Calculated properties

When La2CuO4 (Cmce) is measured, the volume is 13.58 Å³/atom (diffraction). When La₂CuO₄ in Cmce, no. 64 is calculated with r2SCAN+U, the V/N is 14 A^3/atom.
We ran r2SCAN on Ba₂Au₄InAl₃ in P4̄m2, no. 115 and found that its V/N is 24 A^3/atom.
We ran r2SCAN on Mg₃Rh₄Si in I4/mmm, no. 139 and found that its V/N is 14 A^3/atom.
When Li₆MnV₃(PO₄)₆ in P1, no. 1 is calculated with r2SCAN+U, the electric field gradient (EFG) Vzz at manganese nuclei is 1.64 ×10²¹ V/m², the Mn quadrupolar asymmetry parameter ηQ is 0.32, the magnitude of CQ(Mn) is 13.1 MHz and the max. NQR freq. (Mn) is 3.86 MHz.
When orthorhombic ZrPtGe(001) grown on orthorhombic Cu₃PSe₄(010) is calculated with r2SCAN+rVV10, the shortest distance across the interface is 2.47 Å and the interface dipole (ID) is -0.10 eV.
When Ba2LuOsO6 in Fm-3m is calculated with r2SCAN, the magnetic moment is 0.0 μB/atom.
When RbTlCl₃ in R3̄, no. 148 is calculated with HSE06, the calculated bandgap energy is 2.2 eV.
When NpPu₂As₂N₂ in C2/m, no. 12 is calculated with r2SCAN, the E_above_hull is 0.0 meV/atom, the E_coh is 5.17 eV/atom, the ρ_calc is 10.88 g/cm³ and the SOC-corrected formation energy is -1.457 eV/atom.
When BaSc₂Bi₂ in I4/mmm, no. 139 is calculated with r2SCAN+rVV10, the average Bader volume per Ba atom is 31.0 Å3, the average Bader volume per Sc atom is 15.7 Å3 and the average Bader volume per Bi atom is 50.0 Å3.
When Rh₃PtSn₄ in Pm, no. 6 is calculated with r2SCAN, the average Bader volume per Rh atom is 19.2 Å3, the average Bader volume per Pt atom is 22.2 Å3 and the average Bader volume per Sn atom is 18.1 Å3.
We ran r2SCAN on BaSr₂In₂ in P4/mbm, no. 127 and found that its calculated bandgap energy is 0.0 eV.
When Mg₄Ag₄Zn₃ in I4/mmm, no. 139 is calculated with r2SCAN, the perceptual lightness L* is 90, the CIELAB a* is -3, the b* is 2 and the chroma C* is 3.
We ran PET-MAD-S 1.6 (machine-learned potential) on ZnTlAlSe₃Te in P1, no. 1 and found that its lowest ω_opt(Γ) (< 0 if imaginary) is 58.06 1/cm.
We ran r2SCAN on EuRu₂As₂ in I4/mmm, no. 139 and found that its averaged Eu self-IFC is 60 N/m, its averaged Ru self-IFC is 222 N/m and its averaged As self-IFC is 194 N/m.
We ran r2SCAN+rVV10 on CsRbMgI4 in P21/m and found that its 5p orbital population per Cs atom (occupied states) is 6.0, its DOS-weighted average of E − E_VBM over occupied Cs 5p states is -7.29 eV, its 4p orbital population per Rb atom (occupied states) is 6.0, its DOS-weighted average of E − E_VBM over occupied Rb 4p states is -9.87 eV, its 5p orbital population per I atom (occupied states) is 5.7 and its DOS-weighted average of E − E_VBM over occupied I 5p states is -1.06 eV.
We ran r2SCAN with HSE06 band edges on a carbon atom occupying a nitrogen lattice site (C_N) in Mg₄TiN₄ in P1̄, no. 2 (2i site at (0.49, 0.81, 0.89), under the growth conditions most favorable for the defect) and found that its energy of formation for net charge 0 with the electron chemical potential at the VBM is 2.19 eV and its energy of formation for net charge -1 with the electron chemical potential at the VBM is 3.56 eV.